Band gap, by material and method

ScNi2B2C (I4/mmm). Calculations give 0.00 eV with PBEsol, 0.00 eV with r2SCAN, 0.00 eV with HSE06, 0.00 eV with vdW-DF3-opt2 and 0.00 eV with LDA. In the lab it is 0 eV (a metal, no gap).

YbPd (Pm-3m). Calculations give 0.00 eV with r2SCAN and 0.00 eV with r2SCAN+rVV10. In the lab it is 0 eV (CsCl-type, a metal, no gap).

tetragonal LiInO2. Calculations give 3.70 eV with mBJ, 4.11 eV with PBE0, 3.39 eV with HSE06, 3.55 eV with GW (G₀W₀@r2SCAN) and 2.55 eV with r2SCAN. Experiment gives 4.0 eV (tetragonal, powder, UV-vis diffuse reflectance).

α-ZrI2. Calculations give 0.32 eV with r2SCAN, 0.19 eV with LDA, 0.20 eV with rVV10, 0.65 eV with HSE06 and 0.68 eV with HSE06+D3. Experiment gives 0.1 eV (α (β-MoTe2 type), approximate, electrical).

YCo3B2 (P6/mmm). Calculations give 0.00 eV with LDA, 0.00 eV with PBE, 0.00 eV with LAK, 0.00 eV with HSE06 and 0.00 eV with OFR2. Experiment gives 0 eV (a metal, no gap).

KSbP2S6 (P21). Calculations give 2.48 eV with r2SCAN+rVV10, 3.50 eV with HISS, 2.55 eV with r2SCAN, 3.17 eV with HSE06 and 2.27 eV with PBE. Experiment gives 2.9 eV (optical gap, give or take 0.1, at room temperature, by diffuse reflectance, on a powder).

V3Rh (Pm-3n). Calculations give 0.00 eV with HSE06, 0.00 eV with LDA, 0.00 eV with PBE, 0.00 eV with PBEsol and 0.00 eV with r2SCAN. Measurements give 0 eV (A15, a metal, no gap).

A15 Mo3Al (Pm-3n). Calculations give 0.00 eV with HSE06, 0.00 eV with LDA, 0.00 eV with r2SCAN, 0.00 eV with PBEsol and 0.00 eV with mBEEF. Measurements give 0 eV (A15, a metal, no gap).

cubic GaV4Se8. Calculations give 1.56 eV with PBE0, 0.00 eV with PBEsol, 0.41 eV with HSE06, 0.00 eV with PBE and 0.00 eV with r2SCAN. Experiment gives 0.17 eV (cubic lacunar spinel, single crystal, 300 K, infrared reflectivity).

MnP-type PdSn. Calculations give 0.00 eV with PBE, 0.00 eV with HSE06, 0.00 eV with r2SCAN, 0.00 eV with rSCAN and 0.00 eV with PBEsol. Experiment gives 0 eV (B31, a metal, no gap).

LaIrGe3 (I4mm). Calculations give 0.00 eV with PBE, 0.00 eV with PBEsol, 0.00 eV with HSE06, 0.00 eV with r2SCAN and 0.00 eV with LDA. Experiment gives 0 eV (a metal, no gap).

cubic Rb3Sb (Fm-3m). Calculations give 0.42 eV with PBE, 0.81 eV with PBEsol+D3(BJ), 1.07 eV with GW (G₀W₀@LDA), 1.21 eV with HSE06 and 1.04 eV with r2SCAN. Experiment gives 1.0 eV (cubic, Li3Bi type, p-type).

Bi2S3 (Pnma). Calculations give 1.09 eV with LDA, 1.03 eV with PBEsol, 1.62 eV with HSE06, 1.37 eV with DD-RSH-CAM with spin-orbit coupling and 1.19 eV with PBE+D3(BJ). Measurements give 1.3 eV (orthorhombic) and 1.28 eV.

CuSbSe2 (Pnma). Calculations give 0.61 eV with HSE06+D3. Measurements give 1.05 eV (optical gap), 1.04 eV (optical gap, taken as an indirect gap, at an unstated temperature, by diffuse reflectance, on a powder) and 1.09 eV (approximate value).

rock-salt LuBi (Fm-3m). Calculations give 0.00 eV with HSE06, 0.00 eV with PBE, 0.00 eV with PBEsol, 0.00 eV with r2SCAN and 0.00 eV with LDA. Experiment gives 0 eV (metallic, no gap).

KEuPSe4 (P21/m). Calculations give 0.00 eV with optB86b-vdW, 0.00 eV with r2SCAN, 0.00 eV with LDA, 2.58 eV with PBE0 and 0.00 eV with PBEsol. Experiment gives 1.88 eV.